r²SCAN run on Co3Mn (No. 59) finished: max. atomic moment = 3.38 μB, magnetisation μ0M = 2.23 T, abs(P(EF)) = 69 %, energy change from FM to the most stable non-FM ordering = 56.5 meV per magnetic atom; vs experiment: Co0.75Mn0.25 (alloy, Fm-3m): ordered moment = 0.6 μB (for Co, average moment), saturation moment per atom = 0.5 μB (magnetisation)
r²SCAN run on BaLu2S4 (Cmcm) finished: computed lowest direct bandgap = 1.90 eV
VASP (PBEsol) run on ZnTe–MgTe alloy (3% MgTe) doped with P to 10^18 cm⁻³, grown at 500 °C, anion share 0.25 and a hydrogen partial pressure of 10^−1 bar, with a post-growth anneal at 450 °C (remark: an upper limit) finished: log₁₀ of the charge carried by compensating defects in e per cm³ = 12
PBE run on Pt2OsB2 (No. 194) finished: magnetic moment = 0.00 μ_B/atom
r²SCAN+rVV10 run on C (Fmmm), sheet, 4 layers finished: cleavage energy Ecl = 0.40 J m⁻²
PBEsol run on lanthanum aluminate (LaAlO3) (No. 187) finished: computed band gap Eg = 1.63 eV; vs experiment: LaAlO3 (perovskite): band gap = 5.6 eV (d-state bandgap)
r²SCAN run on MoCrLa2O6 (No. 14) finished: E_form = -2.99 eV/atom
HSE06 run on Pd3S4Cl2 (No. 12) finished: computed lowest direct bandgap = 1.76 eV
PBEsol run on InGa2As2Sb (No. 119) finished: E_form = -0.19 eV/atom
r²SCAN run on TaRbB2O6 (No. 31) finished: static dielectric constant ε0 = 11.7
r²SCAN run on Ir4Cu3CaO12 (No. 204) (remark: the magnetic order is undecided) finished: magnetic moment = 0.05 μ_B/atom
PBEsol+DMFT at 1200 K with a fixed double counting run on Co6IrPd (Fm-3m), double counting: fixed, kelvin: 1200 finished: percentage of magnetic-ion-derived states at the poorer edge of the DMFT gap Eg, reported as 0 if Eg is zero or set by a wide band = 0.0 %
r²SCAN run on double perovskite Cs2NaFeCl6 (Fm-3m) finished: magnetic moment = 0.00 μ_B/atom
PBE+D3(BJ) run on β-InSe (P63/mmc), sheet, 3 layers finished: cleavage energy Ecl = 0.29 J m⁻²
HSE06 run on LiCsS (No. 198) finished: computed band gap Eg = 4.05 eV
a learned potential, harmonic, on a structure that the potential relaxed and DFT didn't run on LaTc2Ga2N (P4/mmm), at: A finished: wavenumber of the lowest-lying q = 0 optical phonon computed with an ML potential (negative for an unstable mode) = 113 cm⁻¹, highest Γ-point phonon frequency without LO-TO splitting (machine-learning potential) = 403 cm⁻¹, MLIP-predicted frequency of the softest cell-doubling mode (negative for an unstable mode) = -180 cm⁻¹, largest imaginary phonon frequency from a machine-learning potential (given as negative, 0 if none) = -180 cm⁻¹, upper limit of the phonon spectrum predicted by an ML potential = 611 cm⁻¹, lowest-lying MLIP phonon frequency at q = A (negative for an unstable mode) = -180 cm⁻¹
PET-OMat-S (machine-learned potential) run on AlInZnO4 (No. 160) finished: average lattice thermal conductivity at room temperature = 16.77 W/(m·K), basal-plane (⊥ c) lattice thermal conductivity at room temperature = 20.62 W/(m·K), c-axis κ_lat at room temperature = 9.068 W/(m·K), directionally averaged lattice thermal conductivity at room temperature without isotope scattering = 17.23 W/(m·K)
r²SCAN+rVV10 run on AgTlF2 (No. 15) finished: E_form = -1.53 eV/atom
PET-OMat, by classical dynamics at 300 K run on LuTbCF2 (No. 156), temperature: 1200 finished: linear thermal expansion coefficient at room temperature from molecular dynamics with a universal interatomic potential = 18.7 ppm/K
PET-MAD-S 1.6 (machine-learned potential) run on GaAl2P2As (No. 119) finished: lowest zone-center optical phonon frequency (negative if imaginary) = 98.47 cm⁻¹, average lattice thermal conductivity at room temperature = 45.13 W/(m·K), basal-plane (⊥ c) lattice thermal conductivity at room temperature = 51.67 W/(m·K), directionally averaged lattice thermal conductivity at room temperature without isotope scattering = 46.32 W/(m·K)
r²SCAN run on Ir3Ta (No. 194) finished: ρ_calc = 21.24 g/cm^3, energy above the convex hull of competing phases = 15 meV atom⁻¹, atomization energy per atom = 8.07 eV/atom, density of states at the Fermi energy = 0.33 per eV per atom; vs experiment: Ir3Ta (Pm-3m): density = 20.6 g/cm³ (approximate)
PBEsol run on Sn2SrSi2 (No. 164) finished: lowest zone-center optical phonon frequency (negative if imaginary) = 86.20 cm⁻¹, e-ph resistivity at room temperature (I ∥ ab) = 18.13 μΩ cm, phonon-limited electrical resistivity ρc at room temperature = 73.14 μΩ cm, λ = 0.345
r²SCAN run on ytterbium orthovanadate (YbVO4) (No. 125) finished: E_form = -3.01 eV/atom
r²SCAN run on V (Im-3m) finished: electronic DOS in a window of about ±0.4 eV centered on the Fermi energy = 1.567 states/eV per atom
HSE06 run on In4GeSiS4 (No. 11) finished: energy above the convex hull of competing phases = 19 meV atom⁻¹
HSE06 run on SrNa2SbH (No. 127) finished: computed lowest direct bandgap = 0.85 eV, ρ_calc = 3.51 g/cm^3, energy above the convex hull of competing phases = 25 meV atom⁻¹
PBEsol run on NiPtSi2 (No. 26), (010) slab, slab thickness = 5.9 Å finished: computed band gap Eg = 0.00 eV
PBE run on lead tetrafluoride (PbF4) (No. 22) finished: ρ_calc = 3.70 g/cm^3, energy above the convex hull of competing phases = 27 meV atom⁻¹, atomization energy per atom = 3.32 eV/atom; vs experiment: PbF4 (I4/mmm): density = 6.7 g/cm³ (293 K), cohesive energy = 3.02 eV per atom (heats of formation)
r²SCAN+rVV10 run on stannite copper magnesium tin sulfide finished: ρ_calc = 4.06 g/cm^3, energy above the convex hull of competing phases = 27 meV atom⁻¹, atomization energy per atom = 3.96 eV/atom
G₀W₀@r²SCAN run on Zr2HS3Br3 (No. 8) finished: smallest vertical quasi-particle gap at the G₀W₀ level with an r²SCAN reference = 2.64 eV, r2SCAN-based G0W0 direct–fundamental gap difference = 0.02 eV
PBEsol run on Rh4TcSr2B4 (No. 69) finished: ρ_calc = 7.78 g/cm^3, density of states at the Fermi energy = 0.60 per eV per atom
PBEsol run on hcp Ru (P63/mmc), at 3 GPa finished: volume change = -0.842 %